First-principles data

r²SCAN gives a neutral Sc vacancy in MgSc3O (Pm-3m) (40-atom cell, from the pure elements) a formation energy of 1.66 eV.
r²SCAN predicts that ScTiGe (P4/nmm) has an electrons per atom (filled shells, Sc 3d) of 1.8, a band centre from the Fermi level (filled shells, Sc 3d) of -1.77 eV, an electrons per atom (filled shells, Ti 3d) of 2.9, a band centre from the Fermi level (filled shells, Ti 3d) of -1.49 eV, an electrons per atom (filled shells, Ge 4s) of 1.4 and a band centre from the Fermi level (filled shells, Ge 4s) of -8.85 eV.
r²SCAN gives SrGa2P2 (P63/mmc) (at 300 K) a cubic forces at classical thermal displacements percent of harmonic of 17, a four phonon percent of heat carrying phonons scattering of 7 and a tunnelling percent of conductivity of 1.
r2SCAN+rVV10 gives Sr2SnO4 (Pbam, No. 55) a bulk modulus of 120 GPa. Experiment gives Sr2SnO4 (I4/mmm) a bulk modulus of 122 GPa (powder, synchrotron XRD in a diamond anvil cell).
r²SCAN predicts that Pd4AuBi (C2/m, No. 12) has a reflectance (450 nm) of 54 %, a reflectance (550 nm) of 61 %, a reflectance (633 nm) of 62 % and a reflectance (650 nm) of 62 %.
HSE12s+SOC gives CsAg2RhF6 (R-3, No. 148) a theoretical band gap of 4.49 eV.
HSE06 gives ZnSiO3 ilmenite (-2.25% [1-100] uniaxial strain, lateral dimensions fixed) a lowest optical phonon at the zone centre (negative if imaginary) of 152.4 cm⁻¹.
PET-OMat-S (machine-learned potential) predicts that ZrCd2 (I41/amd) has a lowest optical phonon at the zone centre (negative if imaginary) of 50.87 cm⁻¹.
HSE06+SOC predicts that Ca2ZnBi2 (Cmc2_1, No. 36) has a undoped conductivity over relaxation time (a, 300 K) of 6.7 ×10¹⁸ per Ω m s, a undoped conductivity over relaxation time (a, 600 K) of 9.5 ×10¹⁸ per Ω m s, a undoped conductivity over relaxation time (a, 900 K) of 13 ×10¹⁸ per Ω m s, a undoped conductivity over relaxation time (b, 300 K) of 2.9 ×10¹⁸ per Ω m s, a undoped conductivity over relaxation time (b, 600 K) of 3.9 ×10¹⁸ per Ω m s and a undoped conductivity over relaxation time (b, 900 K) of 5.1 ×10¹⁸ per Ω m s.
r²SCAN predicts that Mn2AuS4 (Fd-3m) (remark: metallic, and in good metals electrons carry most of the heat) has a bulk over shear modulus of 4.70, a longitudinal sound speed of 4.48 km/s, a transverse sound speed of 1.83 km/s, a mean sound speed of 2.07 km/s, a Debye temperature of 232 K and a minimum lattice thermal conductivity of 0.64 W/(m K).
r2SCAN+rVV10 predicts that 1T-MnSe2 (P-3m1, No. 164) ((0001) biaxial strain, ε = +0.75%) has a lowest optical phonon at the zone centre (negative if imaginary) of 138.9 cm⁻¹.
HSE06+SOC predicts that the junction between In0.625Ga0.375As and InAs0.4375P0.5625, strained to InP (001) has an electron barrier from the first layer into the second of 0.171 eV, a hole barrier from the first layer into the second of 0.189 eV, a theoretical first layer's gap of 0.536 eV and a theoretical second layer's gap of 0.896 eV.